{"formula": "PdIn", "sg": "Pm-3m", "xc": "HSE06+D3", "Debye temperature (ΘD) [K]": 272}
{"formula": "LuNi2B2C (lutetium nickel borocarbide)", "sg": "I4/mmm, #139", "xc": "r²SCANh", "Debye temperature (ΘD) [K]": 467, "lab value": "Debye temperature 360 K (calorimetric, specific heat)"}
{"formula": "LaNiC2 (lanthanum nickel carbide)", "sg": "Amm2, #38", "xc": "PBE0", "Debye temperature (ΘD) [K]": 500, "lab value": "Debye temperature 450 K (orthorhombic Amm2, ceramic, calorimetric, specific heat)"}
{"formula": "niobium iron antimonide half-Heusler", "xc": "PBE0", "Debye temperature (ΘD) [K]": 422, "lab value": "Debye temperature 375 K (polycrystal, calorimetric, C/T vs T² fit below 11 K)"}
{"formula": "rock-salt europium(II) telluride", "xc": "HSE06", "Debye temperature (ΘD) [K]": 189, "lab value": "Debye temperature 140 K (calorimetric, specific heat)"}
{"formula": "C15 HfZn2", "xc": "PBE0", "Debye temperature (ΘD) [K]": 359, "lab value": "Debye temperature 289 K (calorimetric, low-temperature thermal measurement)"}
{"formula": "marokite (CaMn2O4)", "xc": "PBE0", "Debye temperature (ΘD) [K]": 611}
{"formula": "gamma-copper iodide", "sg": "F-43m, #216", "xc": "HSEsol", "Debye temperature (ΘD) [K]": 182, "lab value": "Debye temperature 181 K (zincblende)"}